Simulation summary

DFT-r2SCAN predicts that apatite-type Sr₅V₃O₁₂F has a static relative permittivity of 9.8.

DFT-r2SCAN gives ZnWO₄ in P2/c a static relative permittivity of 17.8. In the lab, it shows a static permittivity of 15 (microwave permittivity).